DFT results

## C₁₀H₈I₂N₂Pt in C2/c, no. 15
DFT (PBEsol) results
remark: doubtful
electron effective mass: 2.68 m_e

## magnesium nickel oxide (MgNiO₂) in P4/mmm, no. 123
TM results
remark: doubtful: it includes the strain energy of another functional's geometry
E_form: -1.8 eV/atom

## Cu₂LaLuO₂Te₂ in P4mm, no. 99
vdW-DF-cx results
remark: doubtful: it includes the strain energy of another functional's geometry
E_form: -1.9 eV/atom

## TaNbIrPd in Pmmm
DFT (r2SCAN) results
bulk resistivity times mean free path along the axis where the product is largest: 7.64 ×10⁻¹⁶ Ω m²

## cadmium germanium nitride in Pna2₁, no. 33, point defect Sb_Ge
hybrid DFT (HSE06) results
E(0/+1) - E_VBM: 2.25 eV
E_CBM - E(0/+1): 0.02 eV

## zinc(II) selenide in R3m, no. 160
DFT (r2SCAN) results
atomic volume: 23 Å³/atom
observed: ZnSe (F-43m): volume 22.76 Å³/atom (diffraction)

## lanthanum cuprate in Cmce, no. 64
DFT (r2SCAN) results
cell length a: 5.311 Å
b-axis length: 13.12 Å
lattice constant c: 5.472 Å
calculated density: 7.059 g/cm3
mean nearest-neighbor separation: 2.149 Å
shortest O nearest-neighbour distance: 1.911 Å
observed: a = 5.352, b = 13.157, c = 5.4 Å (diffraction, on the paper's own axes), density 7.03 g/cm³ (single crystal, annealed in N2)

## palladium copper hydride (Pd₃CuH₂) in Cmmm, no. 65
DFT (r2SCAN) results
shear modulus μ: 48 GPa
modulus of elasticity: 132 GPa

## iridium niobium sulfide (IrNb₉S₂₀) in P-1, no. 2
r²SCAN+rVV10 results
C45: 1.7 GPa
C46: 1.9 GPa
C56: 22.5 GPa

## EuAl2Cl8 in P2/c
r²SCAN+rVV10 results
highest lattice vibrational frequency: 544 cm^-1
highest LO phonon frequency at Γ: 544 cm^-1
average phonon frequency: 199 cm^-1
Debye temperature from the first moment of the phonon density of states: 382 K
largest gap in the phonon spectrum: 130 cm^-1
energy of zero-point lattice vibrations: 37.1 meV per atom

## Ta3Pt4 in I4/mmm
DFT (r2SCAN) results
electronic density of states near the Fermi level (within about 0.2 eV): 0.433 states/eV per atom

## Ag7Zn2Ga2 in Imm2
DFT (r2SCAN) results
atomic volume: 17 Å³/atom

## potassium calcium cadmium sulfide (K₂CaCd₂S₄) in C2/m, no. 12
r²SCAN + spin-orbit coupling results
valence-band spin splitting: 0.00 meV
linear-in-k valence-band spin-splitting parameter: 0.00 eV Å
spin splitting of the conduction band: 0.00 meV
conduction-band spin-splitting coefficient α: 0.00 eV Å

## barium niobium oxide (Ba₄Nb₃O₁₀) in I4/mmm, no. 139
DFT (r2SCAN) results
ε2 at 0.5 eV excluding the intraband (Drude) term: 13
ε2 at 0.75 eV excluding the intraband (Drude) term: 25
ε2 at 1 eV excluding the intraband (Drude) term: 4.4
ε2 at 1.25 eV excluding the intraband (Drude) term: 0.41
ε2 at 1.5 eV excluding the intraband (Drude) term: 0.56
ε2 at 2 eV excluding the intraband (Drude) term: 0.20

## LaPd2Ga3 in P6/mmm, (10-11) surface, ending in LaGa2 over Pd and, on the other side, ending in Pd over Ga
DFT (r2SCAN) results
avg. surface energy γs: 1.33 J/m²
half the trace of the mean surface stress tensor (tensile positive): 1.4 N/m

## thorium thallium hydride (Th₂TlH₄) in I4/mcm, no. 140
r²SCAN+rVV10 results
shear modulus μ: 62 GPa
modulus of elasticity: 155 GPa